First-principles data

We ran DFT-HSE06 on fergusonite LuNbO4 (C2/c) and found that its calculated largest eigenvalue gap in the neighborhood of the Fermi level is 5.290 eV and its calculated ε(lowest unoccupied) − ε(highest occupied) is 5.290 eV.
We ran DFT-r2SCAN on monoclinic Ag2F12Sr5 (C2/m) and found that its conduction-band effective mass is 0.72 m_e.
When AgIn17Ga11 (Cm) is calculated with DFT-r2SCAN, the ρ × λ (worst axis) is 25.0 ×10⁻¹⁶ Ω m².
When S-site F (FS) in tetragonal Ga2S4Te (I4/m) is calculated with r2SCAN+rVV10 with HSE06 band edges (remark: further charges may be stable), the transition level (1−/1+) above E_v is 1.28 eV and the transition level (1−/1+) below E_c is 1.31 eV.
When hexagonal N2STi2 (P63/mmc) is calculated with DFT-r2SCAN, the ratio of bulk to shear moduli (K/G) is 2.56, the speed of sound (longitudinal) is 8.04 km s⁻¹, the transverse elastic wave velocity v_t is 4.07 km s⁻¹, the average speed of sound is 4.57 km s⁻¹, the Debye characteristic temperature is 593 K and the minimum lattice thermal conductivity is 1.7 W/m·K.
We ran r2SCAN+rVV10 with HSE06 band edges on Si-site Al (AlSi) in monoclinic Se2Si (P21/c) (site 4e at 0.16 0.15 0.28, in the growth that favours it most) (remark: further charges may be stable) and found that its formation energy at the VBM for charge state +1 is 1.34 eV, its formation energy at the VBM for charge state 0 is 0.69 eV and its formation energy at the VBM for charge state -1 is 1.53 eV.
We ran r2SCAN+rVV10 on orthorhombic ordered LaSe0.25S0.75 (Cmmm) and found that its real dielectric function ε_1(633 nm) is -3.1 and its imaginary part of the dielectric constant at a wavelength of 633 nm is 2.0.
When orthorhombic BFeO4Pb (Pnma) is calculated with DFT-PBEsol (remark: in its own antiferromagnetic order), the net magnetic moment μ is 0.00 Bohr magnetons per atom.
When rhombohedral Ba5OS4 (R-3m) is calculated with DFT-HSE06, the formation energy per atom is -2.31 eV atom⁻¹.
We ran DFT-r2SCAN on orthorhombic CuGe2Mg2Ni (Ibam) and found that its hyperbolic spectral bandwidth Δ(ħω) is 0.00 eV and its mean imaginary dielectric constant ε₂ due to interband transitions at wavelengths of 800 to 2500 nm is 25.
We ran DFT-HSE06 on tetragonal Li2Rb2SSe (P4mm) and found that its volume is 25.2 Å3/atom.
When amorphous Si57Ba27B16 oxynitride with 55% N is calculated with r2SCAN+rVV10 (remark: a learned potential made the glass), the electronic dielectric constant is 3.22 and the static dielectric constant (electronic + ionic) is 9.58.
We ran DFT (LDA) on L12 CrPt3 (Pm-3m) and found that its spin magnetic moment μ_S on the chromium atom is 2.48 μB and its spin magnetic moment μ_S on the platinum atom is 0.00 μB. When it is measured, the ordered moment is 2.88 μB (for Cr, polarized neutron diffraction) and the ordered moment is 0.27 μB (Cu3Au (L1_2) type, for Pt, 298 K, antiparallel to Cr moment, neutron diffraction).
We ran DFT-r2SCAN on hexagonal In2La3Mg3Tl (P-62m) and found that its N(E_F) with SOC is 0.14 per eV per atom.
When monoclinic Ag5Se5Sn (C2/m) is calculated with DFT-r2SCAN, the N(E_F) with SOC is 0.40 per eV per atom.
When Co81Mo9B10 glass is calculated with DFT-r2SCAN (remark: a learned potential made the glass; this method failed its lab check), the lattice thermal conductivity κ_L at room temperature is 0.94 W/m·K.
We ran DFT-r2SCAN on La2Pt3Al5 (Ibam) and found that its plasma frequency is 2.37 eV, its Fermi velocity v_F (rms) is 2.75 ×10⁵ m/s, its bulk resistivity × electron mean free path is 27.6 ×10⁻¹⁶ Ω m², its plasma frequency along the direction where it is lowest is 1.93 eV, its maximum plasma frequency is 2.77 eV and its ρ × λ (best axis) is 21.4 ×10⁻¹⁶ Ω m².
When hole transport in rhombohedral NdS2Tl (R-3m) is calculated with DFT-HSE06, the S (600 K, doping 1e+18 cm⁻³) is 448 uV/K, the S (600 K, doping 1e+19 cm⁻³) is 255 uV/K and the S (600 K, doping 1e+20 cm⁻³) is 98 uV/K.
We ran DFT-r2SCAN on rhombohedral Cs6O6Po (R-3) and found that its mean Cs Bader volume is 35.2 Å^3, its mean Po Bader volume is 12.6 Å^3 and its mean O Bader volume is 16.5 Å^3.
We ran DFT-r2SCAN on an a-B0.7In0.3O1.5/GaN stack (remark: a learned potential made the glass) and found that its ρ (insulator) is 3.433 g/cm³ and its relative permittivity of the insulating film at optical frequencies is 2.627.
When Sr2Ir3PtGe4 (P-4m2) is calculated with DFT-r2SCAN, the density of states at the Fermi level is 0.57 per eV per atom.
We ran DFT-r2SCAN on tetragonal FeGeMg (P4/nmm) and found that its saturation magnetization is 0.61 T and its P(E_F) is -9 %.
We ran DFT-r2SCAN on orthorhombic Ag4BaGe2 (Cmmm) and found that its CIELAB lightness L* is 77, its a* coordinate in CIELAB color space is -1, its CIELAB b* is 4 and its CIE 1976 a,b chroma is 4.
When tetragonal Co2CuSc2 (P4/mbm) is calculated with DFT-r2SCAN, the fractional change in magnetic moment per fractional change in volume is 1.98 and the bulk modulus B is 97.1 GPa.